{"compound": "SnSe₂", "system": "2D slab, untwisted bilayer, Se over a subsurface Se site of the other layer", "method": "PET-MAD-S 1.6+D3(BJ) (machine-learned potential)", "interlayer binding energy Eb of the two sheets [J m-2]": 0.285}
{"compound": "AlSb", "system": "4 GPa", "method": "PBEsol+D3", "V/N [Å3/atom]": 27.4, "lab value": "AlSb (F-43m) at ambient pressure: volume = 28.86 Å³/atom (diffraction)"}
{"compound": "hexagonal BaPtP", "space_group": "P6̄m2, #187", "method": "r²SCAN", "root-mean-square band velocity at EF [10⁵ m/s]": 6.77, "plasma frequency anisotropy ωp,mid/ωp,min": 5.0}
{"compound": "orthorhombic NbTiMo₂", "space_group": "Cmmm, #65", "method": "AM05", "V/N [Å3/atom]": 15.9}
{"compound": "rock-salt BaTe", "system": "(110) biaxial strain, ε = -1%", "method": "PBEsol on HSE06 bands+SOC", "300 K electron mobility averaged over x, y and z [cm2/V·s]": 59.24, "mean μe in the strained plane at 300 K [cm2/V·s]": 59.59, "electron mobility μe normal to the strain plane at 300 K [cm2/V·s]": 58.56, "directionally averaged hole mobility at 300 K [cm2/V·s]": 42.92, "μp (∥ strained plane, avg., 300 K) [cm2/V·s]": 45.79, "μp normal to the strained plane at 300 K [cm2/V·s]": 37.17}
{"compound": "tetragonal BaSrO₂", "space_group": "P4/mmm, #123", "method": "PBE", "remark": "doubtful: it includes the strain energy of another functional's geometry", "ΔH_mix relative to SrO (Fm3̄m) and BaO (Fm3̄m) [meV per atom]": 44.63}
{"compound": "cubic RhSbTe", "space_group": "P2₁3, #198", "method": "r²SCAN", "clamped-ion dielectric permittivity ε(∞)": 23.30, "minimum optical phonon frequency at q = 0 [cm-1]": 93, "frequency of the highest optical mode at the Γ point (LO–TO splitting included) [cm-1]": 235}
{"compound": "Sr2ZrRuO6", "space_group": "I4/m", "method": "PBEsol", "formation energy [eV atom⁻¹]": -2.64}
{"compound": "C3NCl", "space_group": "P21/m", "method": "r2SCAN+D4", "V/N [Å3/atom]": 17.6}
{"compound": "monoclinic Li₂ZnGeS₄", "space_group": "Pc, #7", "method": "r²SCAN", "volumetric mass density [g/cc]": 2.90, "decomposition energy (negative if stable) [meV per atom]": -24, "cohesive energy [eV atom⁻¹]": 3.58, "lab value": "Li2ZnGeS4 (α, orthorhombic): density = 2.922 g/cm³ (calculated from X-ray cell)"}
{"compound": "AgC4N3", "space_group": "Ima2", "method": "r2SCAN, of the electrons alone", "birefringence": 0.339, "refractive index n": 1.827}
{"compound": "rhombohedral ZnSiN₂", "space_group": "R3m, #160", "system": "(0001) biaxial strain, ε = -4.5%", "method": "revPBE+D3(BJ)", "calculated Eg (direct) [eV]": 1.030}
{"compound": "Na2Fe2MoO5", "space_group": "P-1", "method": "r2SCAN+U", "volumetric mass density [g/cc]": 5.01, "decomposition energy (negative if stable) [meV per atom]": 55}
{"compound": "Li3Mn2GeP", "space_group": "P4mm", "method": "PBE", "V/N [Å3/atom]": 14.8}
{"compound": "trigonal Cs₂NbVBr₆", "space_group": "P3̄m1, #164", "method": "r2SCAN+rVV10", "volumetric mass density [g/cc]": 4.76, "decomposition energy (negative if stable) [meV per atom]": 42, "cohesive energy [eV atom⁻¹]": 3.73}
{"compound": "trigonal ZrSiC₂", "space_group": "P3m1, #156", "system": "uniaxial strain ∥ [112̄0]: -1.2%", "method": "HSE06@PBE", "calculated Eg (direct) [eV]": 1.470}
{"compound": "InAlN2", "space_group": "Cm", "method": "HSEsol", "calculated band gap [eV]": 2.15, "lab value": "Al0.5In0.5N (alloy, wurtzite, P63mc): optical gap = 2.56 eV (film, sputtered on sapphire, degenerate n-type 10^20-10^21 cm-3, Burstein-Moss shifted)"}
{"compound": "Mg2TaPt3", "space_group": "P4/mmm", "method": "r²SCAN", "magnetic moment [μB/atom]": 0.00}
{"compound": "Cs2LiAlCl6", "space_group": "Fm-3m", "method": "r2SCAN+rVV10", "centre of gravity of the occupied Cs p-orbital PDOS [eV]": -5.66}
{"compound": "triclinic Hg₃Sb₂F₁₂", "space_group": "P1̄, #2", "method": "r2SCAN+D4", "formation energy [eV atom⁻¹]": -2.08}
{"compound": "trigonal SrGaSiH", "space_group": "P3m1, #156", "system": "(0001) biaxial strain, ε = +1%", "method": "PET-MAD-S 1.6 (machine-learned potential)", "ΔE vs. the undeformed cell [meV per atom]": 1.656, "avg. in-plane stress (+ = tension) [GPa]": 1.390}
{"compound": "NaLi3F4", "space_group": "Pm-3m", "method": "HSE06@PBE", "calculated band gap [eV]": 10.12}
{"compound": "tetragonal AgAlTe₂", "space_group": "P4̄m2, #115", "method": "r²SCAN", "magnetic moment [μB/atom]": 0.00}
{"compound": "hexagonal BaCuSb (101̄2)", "space_group": "P6₃/mmc, #194", "method": "PBE", "surface formation energy [J m-2]": 0.54}
{"compound": "tetragonal Ca₄CuBN₄", "space_group": "P4/mmm, #123", "method": "PBE", "volumetric mass density [g/cc]": 3.22, "decomposition energy (negative if stable) [meV per atom]": -13, "cohesive energy [eV atom⁻¹]": 4.77}
{"compound": "orthorhombic ZrNI", "space_group": "Amm2, #38", "method": "r2SCAN+rVV10", "volumetric mass density [g/cc]": 5.55, "decomposition energy (negative if stable) [meV per atom]": 59, "cohesive energy [eV atom⁻¹]": 5.68, "lab value": "ZrNI (FeOCl type, Pmmn): density = 5.31 g/cm³ (X-ray density, X-ray powder diffraction)"}
{"compound": "Ca2Ni3O8", "space_group": "C2/m", "method": "r2SCAN+U", "volumetric mass density [g/cc]": 4.44}
{"compound": "Bi2InS4", "space_group": "R-3m", "method": "r²SCAN", "V/N [Å3/atom]": 26.0}
{"compound": "cubic MgSnF₆", "space_group": "Fm3̄m, #225", "method": "PBEsol", "volumetric mass density [g/cc]": 3.45}
{"compound": "ScBe2C2", "space_group": "P63/mmc", "method": "r²SCAN", "volumetric mass density [g/cc]": 3.17, "cohesive energy [eV atom⁻¹]": 5.65, "density of states at the Fermi level [per eV per atom]": 0.426}
{"compound": "antifluorite Rb2Se", "space_group": "Fm-3m", "system": "-0.75% biaxial strain in the (001) plane", "method": "PBEsol", "V/N [Å3/atom]": 41.3, "lab value": "unstrained Rb2Se (Fm-3m): volume = 42.97 Å³/atom (diffraction)"}
{"compound": "monoclinic HfTaO₃(BO₃)", "space_group": "P2₁, #4", "method": "PBE", "V/N [Å3/atom]": 11.9}